DFT results

Calculations on Mg2Al2S3Te2 (space group P-3m1, No. 164) (pressure: 1.5 GPa) with HSE06+D3 yield a lowest optical phonon frequency at Γ (imaginary shown as negative) of 34.22 cm⁻¹.

With r²SCAN, we obtain for Cu3Ga2 (space group C2/m) an electron occupation of the 3d subshell per copper atom of 9.7, a copper 3d band centre (filled states only, Fermi level at zero) of -3.69 eV, an electron occupation of the 4s subshell per gallium atom of 1.2, a gallium 4s band centre (filled states only, Fermi level at zero) of -7.22 eV, an electron occupation of the 4p subshell per gallium atom of 2.6 and a gallium 4p band centre (filled states only, Fermi level at zero) of -4.49 eV.

Calculations on LuP3O9 (space group Cc, No. 9) with r²SCAN (remark: signs depend on the cell's orientation) yield a piezoelectric constant d31 of -0.5 pC/N, a piezoelectric constant d32 of 1.4 pC/N, a piezoelectric constant d33 of -1.8 pC/N and a piezoelectric constant d35 of -2.7 pC/N.

Calculations on Co4Ni (space group Immm) (-1.2% biaxial strain in the (100) plane) with HSE yield a density of states N(E) averaged over approximately E_F ± 0.2 eV of 0.263 states/eV per atom, an electron spin polarization in an energy window around E_F of -21.57 %, a maximum spin magnetic moment on a single atom of 2.184 Bohr magnetons, a ΔE vs. the undeformed cell of -8.487 meV atom⁻¹ and a mean biaxial stress (tension positive) of 2.361 GPa.

Calculations on TaRu2 (space group I4/mmm, No. 139) with r²SCAN yield a crystal density of 13.79 g cm⁻³, an energy relative to the most stable decomposition products of 248 meV atom⁻¹, a cohesive energy per atom of 6.96 eV atom⁻¹ and a total density of states (TDOS) at E_F of 0.89 per eV per atom.

With r2SCAN+rVV10, we obtain for alpha-PbO (space group P4/nmm, No. 129) (-1.5% biaxial strain parallel to (110)) an ε_⊥ (normal to the (110) plane) of 0.330 %.

With r²SCAN, we obtain for Zr2Mo3Mn (space group R-3m) a density of states at the Fermi energy of 0.70 per eV per atom.

Calculations on Zn7In6 (space group R-3m) with r²SCAN yield an unscreened plasma frequency of 6.24 eV, a Fermi-surface rms average of v_F of 10.1 ×10⁵ m/s, a ρ·λ of 13.7 ×10⁻¹⁶ Ω m², a min. plasma freq. of 6.13 eV, a Drude plasma energy (maximum over directions) of 6.47 eV and a resistivity scaling figure of merit ρλ for the best axis of 12.8 ×10⁻¹⁶ Ω m².

With GGA-PBEsol, we obtain for NbPd2 (space group Immm, No. 71) a density of states N(E) averaged over approximately E_F ± 0.4 eV of 0.621 states/eV per atom.

Calculations on C13H10CrO5S (space group P-1, No. 2) with r2SCAN+rVV10 yield a mean atomic volume of 10.9 Å³ per atom.

Calculations on ZnGeTeO6 (space group P312) with r²SCAN yield an electron density-of-states effective mass of 0.29 m_0, a CB effective density of states at 300 K of 3.9e+18 cm^-3, an energy of the next conduction band above the lowest one of 3.75 eV, a hole effective mass m_p* of 3.8 m_0, a m_dh* of 13 m_0 and a 300 K effective density of valence-band states N_V of 1.1e+21 cm^-3.

Calculations on AgGaAl4S8 (space group P-42m, No. 111) with r²SCAN yield a bulk elastic modulus of 44 GPa.

Calculations on AsOF (space group P21/c, No. 14) with r2SCAN+rVV10 yield an energy spacing of the two uppermost valence bands of 0.14 eV.

With r²SCAN, we obtain for Ga2Al2Sn (space group I4/mmm, No. 139) a width of the energy range where the principal components of Re ε differ in sign of 0.00 eV and an average imaginary part of the interband relative permittivity (800–2500 nm) of 80.

Calculations on La2CuAl2 (space group C2/m) with r²SCAN yield a stiffness coefficient c46 of 3.7 GPa.

With GGA-PBEsol, we obtain for InGaNBi (space group Pmn21, No. 31) (in the unit cell of InGaNSb) a lowest optical phonon frequency at Γ (imaginary shown as negative) of 27.94 cm⁻¹.

With HSE, we obtain for the (H_i + Al_Sc) complex in cubic Sc2O3 (space group Ia-3, No. 206) (remark: Al_Sc–H_i(-1) is lower with its parts further apart) a defect magnetic moment μ in the q = -1 state of 0 Bohr magnetons.

With r²SCAN, we obtain for Ca4TbO(BO3)3 (space group Cm) an electron band mass of 0.67 m_0.

Calculations on C16H12I2MnN8 (space group C2/c, No. 15) with r2SCAN+rVV10 yield an energy above the ground-state hull of 232 meV atom⁻¹, a cohesive energy per atom of 5.05 eV atom⁻¹, a crystal density of 2.17 g cm⁻³ and a formation enthalpy with spin-orbit coupling of -0.020 eV atom⁻¹.

With r²SCAN, we obtain for BaZn2Ge2 (space group P4/nmm) a Ba-site V_zz of 3.69 ×10²¹ V/m², a Ba quadrupolar asymmetry parameter η_Q of 0.00, an abs(C_Q) for Ba of 21.0 MHz and a frequency of the uppermost Ba NQR line of 10.5 MHz.

With r²SCAN, we obtain for Ba2ZnTeO6 (space group Fm-3m) a mean LO phonon frequency ω_LO of 55 meV.

With r²SCAN, we obtain for Sr2PdHfO6 (space group P21/c, No. 14) a r.m.s. amplitude of vibration of strontium parallel to the a axis at 298 K of 0.081 Å, an rms displacement of Sr along the b axis at 298 K of 0.086 Å, an rms displacement of Sr along c at 298 K of 0.082 Å, a r.m.s. amplitude of vibration of palladium parallel to the a axis at 298 K of 0.047 Å, an rms displacement of Pd along the b axis at 298 K of 0.047 Å and an rms displacement of Pd along c at 298 K of 0.048 Å.

Calculations on the neutral V_Ba defect (7-fold site) in Ba4BiI5 (space group Immm, No. 71) (30-atom supercell) with r2SCAN+D3(BJ)-ATM yield a total magnetization of the cell of 2 Bohr magnetons and a maximum spin magnetic moment on a single atom of 0.614 Bohr magnetons.

Measurements on SbAsO4 (P21/m) find a volume of 14.65 Å³/atom (diffraction). With GGA-PBEsol, we obtain for SbAsO4 (space group I41/a, No. 88) a mean atomic volume of 12.1 Å³ per atom.